Simulation summary

| Formula | Symmetry | Case | experimental value | Theory | Remark | Result |
|---|---|---|---|---|---|---|
| CaZnSi | P63/mmc | Sn substituting for Si, 25% Sn | - | r²SCAN | - | cell parameter a 4.290 Å; cell length c 8.328 Å; mean distance between the dopant and its 3 nearest neighbours 2.477 Å; lattice volume change on a per-atom basis 5.106 % |
| TaNb5Ir2 | P-4m2 | - | - | r²SCAN | - | ΔEf -0.50 eV atom⁻¹ |
| CuZnP₂O₇ | P1̄, triclinic | - | - | r²SCAN shifted to the HSE06 gap | - | photon energy hν at the 1 per micron onset of direct absorption 4.23 eV; computed absorption threshold measured from the band-gap energy 0.06 eV; photon energy hν at the 10 per micron onset of direct absorption 4.35 eV; linear absorption coefficient (direct transitions, 589 nm) 0.00 per μm; limiting efficiency of a 0.5-micrometre-thick solar cell based on the direct absorption spectrum 0.0 % |
| glassy Ge₀.₂Si₀.₂₂Te₀.₅₈ | - | - | - | r²SCAN+rVV10 | a learned potential made the glass; its conductivities tend to be high | minimum thermal conductivity κ_min at 300 K from the Cahill model 0.27 W/(m K); glass-limit thermal conductivity from Cahill's formula for T ≫ ΘD 0.28 W/(m K); longitudinal acoustic (LA) sound velocity vLA 2.43 km/s; transverse elastic wave velocity 1.35 km/s |
| NaPu₂Br₆ | R3, rhombohedral | - | - | r²SCAN+rVV10 shifted to the HSE06 gap | - | computed absorption threshold measured from the band-gap energy 0.00 eV; photon energy hν at the 10 per micron onset of direct absorption 0.98 eV; linear absorption coefficient (direct transitions, 589 nm) 2.0 per μm; limiting efficiency of a 0.5-micrometre-thick solar cell based on the direct absorption spectrum 24.0 % |
| Ca₂PtAu₃Sn₄ | P4̄m2, tetragonal | - | - | r²SCAN | - | ρλ product along the least favorable axis 20.0 ×10⁻¹⁶ Ω m² |
| C30H12O4 | P-1 | at 8 GPa | C30H12O4 (P-1): optical gap = 2.2 eV (film, UV-vis absorption onset) | HSE06+D3 | - | computed band gap 1.59 eV |
| Ni₃InN | Pm3̄m, cubic | - | - | r²SCAN+rVV10 | - | mass per unit volume 9.05 g cm⁻³; energy above the convex hull of competing phases -46 meV atom⁻¹; atomisation energy per atom 4.61 eV atom⁻¹; total density of states (TDOS) at EF 0.30 per eV per atom |
| NaDySe₂ | R3̄m, rhombohedral | at a temperature of 600 K | - | r²SCAN+rVV10 | - | a-axis phonon thermal conductivity κph 2.2 W/(m K); lattice thermal conductivity along [010] 2.2 W/(m K); c-axis lattice thermal conductivity 0.84 W/(m K) |
| monoclinic ZrO2 | P21/c | interstitial Co, in the growth that favours it most | - | r²SCAN with HSE06 band edges | - | defect formation energy ΔHD,q (q = +4, EF = EV) -5.34 eV; defect formation energy ΔHD,q (q = +3, EF = EV) -5.04 eV; defect formation energy ΔHD,q (q = +2, EF = EV) -3.67 eV; defect formation energy ΔHD,q (q = +1, EF = EV) -0.61 eV; defect formation energy ΔHD,q (q = 0, EF = EV) 3.39 eV; defect formation energy ΔHD,q (q = -1, EF = EV) 7.80 eV |
| GeH2ClI | Pna21 | - | - | HSE06+D3 | - | volume 26.4 A^3/atom |
| Zr₃Al₂(101) surface | P4₂/mnm, tetragonal | top layer ZrAl, then Zr | - | r²SCAN | - | shift of the outer Zr atoms toward the vacuum, relative to the slab midplane -0.20 Å; shift of the outer Al atoms toward the vacuum, relative to the slab midplane 0.01 Å |
| RuIr₃(101̄0) surface | P6₃/mmc, hexagonal | 9.4 Å thick layer | - | HSE | - | DOS within ~0.2 eV of EF 1.001 states/eV per atom |
| Sr₄V₂O₄(Se₂O₅)(SeO₃)₄ | Fdd2, orthorhombic | - | band gap = 2.66 eV (powder, UV-vis diffuse reflectance) | BLYP | it relaxed far from the starting structure | computed band gap 2.59 eV |
| La3PdZn | C2/m | - | - | r²SCAN | - | ρλ product along the least favorable axis 38.0 ×10⁻¹⁶ Ω m² |
| t-ZrO₂(100) (distorted by relaxation)/CoSi₂(110) stack, which rearranged | - | - | - | r²SCAN+rVV10 | it rests on a soft mode; an idealized interface; this method failed its lab check | inverse interface capacitance with both electronic and lattice screening 0.9 m²/F; EOT increase with ions allowed to relax 0.3 Å |
| SrSc₂O₄ | C2/c, monoclinic | - | - | r²SCAN shifted to the HSE06 gap | - | photon energy hν at the 1 per micron onset of direct absorption 5.94 eV; computed absorption threshold measured from the band-gap energy 0.12 eV; photon energy hν at the 10 per micron onset of direct absorption 6.21 eV; linear absorption coefficient (direct transitions, 589 nm) 0.00 per μm; limiting efficiency of a 0.5-micrometre-thick solar cell based on the direct absorption spectrum 0.0 % |
| HfTaRe | P4/nmm, tetragonal | - | - | r²SCAN | - | volume 18.0 A^3/atom |
| PbZrO4 | I41md | at 300 K | - | r²SCAN | - | 100 × F_cubic/F_harmonic at classical thermal displacements 16; four-phonon percentage of the total scattering rate of heat-carrying phonons 6; coherence contribution to lattice thermal conductivity in percent 5 |
| TiV₂Si₂C₅ | P3m1, trigonal | with the lattice vectors of TiNb₂Si₂C₅ | - | r²SCAN | - | lowest optical phonon frequency at Γ (imaginary shown as negative) 87.26 cm⁻¹ |
| 1L-Mo₀.₇₅W₀.₂₅S₂/1L-WSeS | - | - | - | r²SCAN+rVV10 | - | adhesion energy 17.7 meV/Å^2; interface spacing 3.38 Å; interface dipole energy 0.0243 eV |
| MgSc₂Ti | P4/mmm, tetragonal | - | - | vdW-DF3-opt2 | - | volume 21.4 A^3/atom |
| ZrNi4Sn | F-43m | neutral Sn vacancy, Sn-rich | - | r²SCAN | - | E_f (unrelaxed) 2.41 eV; net magnetic moment change Δμ -2.5 μ_B |
| K₃Y₂ScO₆ | C2/m, monoclinic | - | - | r²SCAN | - | number of 3p electrons per potassium atom in filled states 6.0; K 3p-band center vs. VBM (occupied states) -12.24 eV; number of 4d electrons per yttrium atom in filled states 1.2; Y 4d-band center vs. VBM (occupied states) -1.69 eV; number of 3d electrons per scandium atom in filled states 1.2; Sc 3d-band center vs. VBM (occupied states) -1.59 eV |